First-principles data

Task: estimate the mBEEF result for RaPtBr5Cl (space group Cm).
Answer: ΔEf -1.25 eV per atom

Q: What does r²SCAN give for La2Au5Al8Si2 (space group Cmmm)?
A: The free-carrier plasma frequency is 4.57 eV, the vF,rms is 6.54 ×10⁵ m/s, the resistivity–mean free path product (ρλ) is 16.7 ×10⁻¹⁶ Ω m², the smallest intraband plasma frequency is 2.88 eV, the plasma frequency along the direction where it is highest is 5.23 eV and the electrical resistivity times electron mean free path (ρ·λ) for transport along the best axis is 13.2 ×10⁻¹⁶ Ω m².

Task: estimate the r²SCAN+rVV10 result for ScSnSbS5 (space group C2/m).
Answer: volume per atom 23.5 A^3/atom

Task: estimate the r²SCAN result for ZnGa2O4 (space group Imma).
Answer: calculated lowest direct bandgap 2.08 eV

Task: estimate the r²SCAN + SOC result for La(SeO3)F (space group P21/c).
Answer: VB spin splitting 0.00 meV, coefficient α of the SOC-induced valence-band spin splitting 0.00 eV Å, conduction-band spin splitting 0.00 meV and linear spin-splitting coefficient of the conduction band 0.00 eV Å

Q: What does r²SCAN give for Sc8IrZn2 (space group C2/m)?
A: The product of resistivity and electron mean free path along the least favourable axis is 40.3 ×10⁻¹⁶ Ω m² and the degree of spin polarization of the current is 17 %.

Q: What does r²SCAN+rVV10 give for amorphous Hf0.72Al0.28O1.86 (remark: a learned potential made the glass)?
A: The mass per unit volume is 8.180 g cm⁻³, the Young's modulus is 170.534 GPa, the cation coordination number (mean) is 6.066, the mean bond length is 2.049 Å and the formation energy E_f is -3.607 eV per atom.

Task: estimate the HSE result for alpha-Na2UO4.
Answer: calculated lowest direct bandgap 3.87 eV, calculated electronic band gap Eg with SOC included 3.53 eV and calculated lowest direct energy gap with spin–orbit effects 3.56 eV

Q: What does r²SCAN give for NpSb (space group Fm-3m)?
A: The net spin moment is 1.99 μ_B/atom.

Task: estimate the r²SCAN result for the (0001) MgPdTeO6 surface (space group P-31c).
Answer: surface formation energy 0.71 J/m2

Task: estimate the r²SCAN+U+rVV10 result for FePtCl6·6H2O (space group P-1).
Answer: size of the spin moment per iron atom with spin-orbit interaction included 3.51 μ_B and total spin moment M_spin with spin–orbit coupling (SOC) 4.00 μB per formula unit

Task: estimate the r²SCAN result for LaCu9Ag2 (space group R-3m).
Answer: 4d orbital population per Ag atom (occupied states) 9.9 and centre of gravity of the occupied Ag 4d states with respect to the Fermi energy -4.79 eV

Task: estimate the r²SCAN+rVV10 result for Sn2Se3 (space group Pnma).
Answer: electron effective mass m* 0.56 m_e

Q: What does HSE give for Pd2ZrSe3 (space group P2_1/m)?
A: The calculated energy gap is 0.00 eV.

Task: estimate the PBEsol+DMFT result for Mn3Sn (space group Fm-3m) (-1.5% uniaxial strain along [001]) (remark: not the ground state).
Answer: largest local d moment surviving at long times in the paramagnet 3.070 μ_B and largest instantaneous d-shell moment m_inst 3.335 μ_B

Task: estimate the r²SCAN+U result for Ge2V2O7 (space group C2/c).
Answer: first-order pressure coefficient of the electronic gap 4.4 meV/GPa, calculated volumetric deformation potential of the energy gap -0.37 eV, calculated logarithmic volume derivative of the minimum direct bandgap -0.37 eV, logarithmic derivative of the magnetic moment with respect to volume 0.09 and bulk modulus 83.9 GPa

Q: What does r²SCAN+rVV10 give for cubic ZrMo2 (111)/cubic Be2C (111)?
A: The minimum atom–atom distance between film and substrate is 2.43 Å and the interfacial dipole is 2.05 eV.

Task: estimate the HSE06 + SOC result for the junction between InP and Hg0.5Mg0.5S0.875Se0.125 on a (110) InP substrate (remark: this method failed a lab check: barrier for electrons).
Answer: conduction-band offset (second layer minus the first layer) -0.204 eV

Task: estimate the HISS result for PdAg3Zn4 (space group P4/mmm).
Answer: lowest zone-center optical phonon frequency (negative if imaginary) 63.12 1/cm

Q: What does PET-OMAD-S (machine-learned potential) give for the (11-20) HgZn4Te5 surface (space group R3m) (film 6.5 angstroms in thickness)?
A: The surface formation energy is 0.28 J/m2.

Task: estimate the DFT-LDA result for Sr2Nb2Se7 (space group Cmc2_1).
Answer: calculated energy gap 0.00 eV

Q: What does r²SCAN+rVV10 give for orthorhombic TiGe2 (010)/cubic CoSi2 (111)?
A: The interfacial work of separation is 2.08 J/m2, the minimum atom–atom distance between film and substrate is 2.28 Å and the work function difference (film minus the substrate) is -0.53 eV.

Task: estimate the r²SCAN result for FeTi3S6 (space group R-3).
Answer: second-order elastic constant C11 150 GPa, second-order elastic constant C12 27.9 GPa, second-order elastic constant C13 34.3 GPa, second-order elastic constant C33 113 GPa, second-order elastic constant C44 44.7 GPa and second-order elastic constant C14 -1.3 GPa

Task: estimate the r²SCAN result for Sr2RhF7 (space group P2_1/c).
Answer: ΔE_hull 0.0 meV/atom, cohesive energy 4.81 eV per atom and crystal density 4.92 g cm⁻³

Q: What does r²SCAN+rVV10 give for BaMg5Sb4 (space group P-3m1)?
A: The electron mass m* in the basal (ab) plane is 0.26 m_e and the me* along c is 0.68 m_e.

Q: What does r²SCAN+rVV10 give for C13H20ClGaN2O2 (space group P-1)?
A: The average QTAIM charge of N is -1.33 e, the average QTAIM charge of H is 0.04 e, the average QTAIM charge of Ga is 1.87 e, the average QTAIM charge of C is 0.24 e, the average QTAIM charge of O is -1.25 e and the average QTAIM charge of Cl is -0.67 e.

Q: What does r²SCAN give for TaW2B6 (space group R-3m)?
A: The crystal density is 12.72 g cm⁻³, the average nearest-neighbor distance ⟨dNN⟩ is 1.945 Å, the a is 5.294 Å, the c is 9.900 Å, the mean bond length at the Ta site for 12-fold coordination is 2.426 Å and the mean bond length at the W site for 12-fold coordination is 2.414 Å.

Q: What does revTPSS give for Ca2N (space group R-3m)?
A: The a is 3.599 Å and the c is 19.195 Å.
In the lab, it shows a = 3.62 Å.

Q: What does r²SCAN give for Y4GePS2 (space group P2/m)?
A: The free-carrier plasma frequency is 3.91 eV, the vF,rms is 7.95 ×10⁵ m/s, the resistivity–mean free path product (ρλ) is 25.7 ×10⁻¹⁶ Ω m², the smallest intraband plasma frequency is 3.86 eV, the plasma frequency along the direction where it is highest is 3.93 eV and the electrical resistivity times electron mean free path (ρ·λ) for transport along the best axis is 25.2 ×10⁻¹⁶ Ω m².

Task: estimate the r²SCAN+rVV10 result for hexagonal Sc5Ge3 (0001)/monoclinic Te2O5 (100) (remark: this method failed a lab check: work of separation).
Answer: interfacial work of separation 5.60 J/m2

Q: What does r²SCAN+rVV10 with HSE06 band edges give for cubic Na (110) on a cubic ZnSe (110) substrate (remark: this method failed a lab check: a barrier's change between two metals on one substrate)?
A: The electron barrier height is 0.31 eV and the hole barrier height is 2.04 eV.

Task: estimate the r²SCAN+U+rVV10 result for MnH10C8O12 (space group P-1).
Answer: VBM offset between the two spin channels 0.35 eV and conduction band edge splitting ΔEc between spin channels 0.00 eV